First-principles data

## Ca2CuIrO6 in P-1
DFT (r2SCAN) results
Curie Weiss temperature: -121 K
fastest magnon speed: 15 km/s

## TaCr2MnO8 in Cmmm, #65
r2SCAN+U results
Curie Weiss temperature: 298 K

## RhFeZnO4 in Imma, #74
r2SCAN+U results
Curie Weiss temperature: 13 K

## CoLaB5O10 in P2_1/c, #14
r2SCAN+U results
Curie Weiss temperature: 8.0 K

## RbVH2P2O6 in Cmc2_1, #36
r2SCAN+U results
Curie Weiss temperature: -2.4 K

## C14H18CuMo4N10O13 in P-1, #2
r2SCAN+rVV10 results
Curie Weiss temperature: -0.20 K

## buetschliite-type K2MnSe2O6
r2SCAN+U results
Curie Weiss temperature: -29 K
experiment: Curie-Weiss temperature = -29.1 K (in the basal plane, with the field along a, from the magnetic susceptibility, on a single crystal)

## CaFe3C4O12 in R3, #146
r2SCAN+U results
Curie Weiss temperature: -12 K